We ran mBEEF on Cs₂K₂CdAsP (space group R3m, no. 160) and found that its hole eff. mass (directional harmonic avg.) is 1.677 mₑ and its energy of mixing ΔE_mix (reference states: Cs₂K₂CdP₂ and Cs₂K₂CdAs₂, both in space group R3̄m) is 0.831 meV per atom.

When MnPt5Ga (space group P4/mmm) is calculated with r2SCAN+SOC, the magnetocrystalline anisotropy coefficient is -4.09 MJ/m³, the magneto-crystalline anisotropy energy E_MCA is -2.8 meV per magnetic atom and the spin contribution to the magnetization is 0.45 T.

When Cs₃Ag₃Bi₂ (space group R3̄m, no. 166) is calculated with r2SCAN+rVV10, the m*_DOS (electrons) is 0.39 mₑ, the effective density of states at the conduction band edge at room temperature is 6.1e+18 cm⁻³, the energy separation between the two lowest conduction bands is 0.41 eV, the mh* is 0.77 mₑ, the valence-band density-of-states effective mass is 3.1 mₑ and the VB effective density of states at room temperature is 1.4e+20 cm⁻³.

We ran r2SCAN meta-GGA on Fe₆Al₅Ge (space group P2/m, no. 10) and found that its modulus of rigidity (G) is 76 GPa.

We ran r2SCAN meta-GGA on Li₇N₂Cl (space group R3̄m, no. 166) and found that its energy above the hull (EAH) is 1 meV per atom, its cohesive energy is 2.97 eV per atom and its mass per unit volume is 1.57 g/cm3.

When AcH₂F₆ (space group C2/m, no. 12) is calculated with r2SCAN meta-GGA, the conduction-band effective mass is 26.00 mₑ.

We ran r2SCAN with HSE06 band edges on a Sr(Rh) center in Sr₄RhTaO₈ (space group Cmmm, no. 65) (growth conditions giving the lowest defect formation energy) (remark: further charges may be stable) and found that its formation energy at the VBM for charge state -1 is 3.79 eV.

When Li2ZnSnSe4 (space group Pc) (on the r2SCAN structure) is calculated with QSGW, the theoretical smallest direct gap is 3.63 eV. In experiments on it, the band gap is 2.0 eV (powder, diffuse reflectance).

When Ba₃AgAs₄ (space group Immm, no. 71) is calculated with r2SCAN+rVV10, the free-carrier plasma frequency is 1.76 eV, the square root of the mean-square Fermi velocity is 4.47 ×10⁵ m/s, the ρλ is 75.4 ×10⁻¹⁶ Ω m², the minimum plasma energy ħω_p is 0.59 eV, the Drude plasma energy (maximum over directions) is 2.92 eV and the resistivity–mean free path product along the best axis is 27.9 ×10⁻¹⁶ Ω m².

We ran r2SCAN meta-GGA on the 193Ir Mössbauer spectrum of Sc₆Ir₇Ga₁₆ (space group Fm3̄m, no. 225) and found that its average isomer shift relative to Ir metal is -0.05 mm/s.

When Hf4AuAl3 (space group Pmm2) is calculated with r2SCAN meta-GGA (remark: metallic, and in good metals electrons carry most of the heat), the B/G is 1.83, the longitudinal speed of sound is 4.57 km s⁻¹, the transverse acoustic velocity is 2.57 km s⁻¹, the Debye velocity is 2.86 km s⁻¹, the θD is 319 K and the lower limit of lattice thermal conductivity is 0.76 W/m-K.

When Ta₂Au (space group P4₂/mnm, no. 136) is calculated with r2SCAN meta-GGA, the density of states at the Fermi energy is 0.79 per eV per atom.

We ran HISS on cubic BAs (-3% uniaxial deformation along [001]) (remark: without LO-TO splitting) and found that its highest phonon wavenumber at q = 0 (without LO–TO splitting) is 755 1/cm. Experimentally, unstrained BAs (zinc blende, F-43m) has a highest zone-centre phonon of 697.7 cm⁻¹ (single crystal, Raman spectroscopy).

When electrons in the conduction band of SrCa₂SbN (space group P4/mmm, no. 123) is calculated with HSE06+SOC, the thermoelectric power at 600 K and a carrier density of 1e+18 cm⁻³ is -492 μV/K, the thermoelectric power at 600 K and a carrier density of 1e+19 cm⁻³ is -297 μV/K and the thermoelectric power at 600 K and a carrier density of 1e+20 cm⁻³ is -127 μV/K.

When GeSi₁₃ (space group Cm, no. 8) (+0.8% uniaxial deformation along [010]) is calculated with r2SCAN meta-GGA, the hole eff. mass (directional harmonic avg.) is 0.216 mₑ, the strain energy Es is 0.688 meV per atom and the applied uniaxial stress (σ > 0 for tension) is 1.364 GPa.

When Sb₂OF₈ (space group C2/m, no. 12) is calculated with r2SCAN+rVV10, the energy above the hull (EAH) is 77 meV per atom, the cohesive energy is 3.66 eV per atom, the mass per unit volume is 3.94 g/cm3 and the ΔEf with SOC is -2.235 eV per atom.

We ran r2SCAN meta-GGA on Ta₂O₅ (space group Cmmm, no. 65) (under +3% shear between [001] and [100]) and found that its theoretical VBM–CBM gap is 2.67 eV. Measurements on unstrained Ta2O5 (phase not stated) find a band gap of 4.0 eV (approximate).

We ran r2SCAN meta-GGA on Y3Ni2Si2 (space group Immm) and found that its theoretical VBM–CBM gap is 0.00 eV.

When CaS₂O₇ (space group P1̄, no. 2) is calculated with r2SCAN meta-GGA, the elastic constant C11 is 47.9 GPa, the elastic constant C12 is 20.7 GPa, the elastic constant C13 is 24.3 GPa, the elastic constant C22 is 33.7 GPa, the elastic constant C23 is 24.6 GPa and the elastic constant C33 is 40.0 GPa.

When NiFe (space group Pm-3m) is calculated with GGA-PBEsol, the net spin moment is 1.71 μB per atom. Experiment gives Fe0.5Ni0.5 (alloy, Fm-3m) a saturation moment per atom of 1.56 μB (single crystal, 300 K, disordered, volume magnetization).

When a V(Se) center in Ag₂CdSiSe₃S (space group Cm, no. 8) (2a (0.67, 0, 0.24)) is calculated with r2SCAN+rVV10 with HSE06 band edges, the (+2/0) transition level above the valence band is 0.20 eV, the (+2/0) transition level below the conduction band is 1.32 eV, the (0/−1) acceptor level above the valence band is 1.15 eV, the (0/−1) acceptor level below the conduction band is 0.37 eV, the (−1/−2) double acceptor level above the valence band is 1.45 eV and the (−1/−2) double acceptor level below the conduction band is 0.06 eV.

We ran r2SCAN meta-GGA on Ag₂In₂SnS₆ (space group C2/m, no. 12) and found that its m*_DOS (electrons) is 2.0 mₑ, its effective density of states at the conduction band edge at room temperature is 7.3e+19 cm⁻³, its energy separation between the two lowest conduction bands is 0.91 eV, its mh* is 0.67 mₑ, its valence-band density-of-states effective mass is 2.0 mₑ and its VB effective density of states at room temperature is 7e+19 cm⁻³.

When Heusler Rh2CuSn (space group Fm-3m) is calculated with r2SCAN meta-GGA, the average volume per atom is 14.6 Å³ per atom. Measurements on Rh2CuSn (Fm-3m) find a volume of 14.51 Å³/atom (diffraction).

We ran GGA-PBEsol on FeNiSi (space group Pnma, no. 62) and found that its B0 is 193 GPa.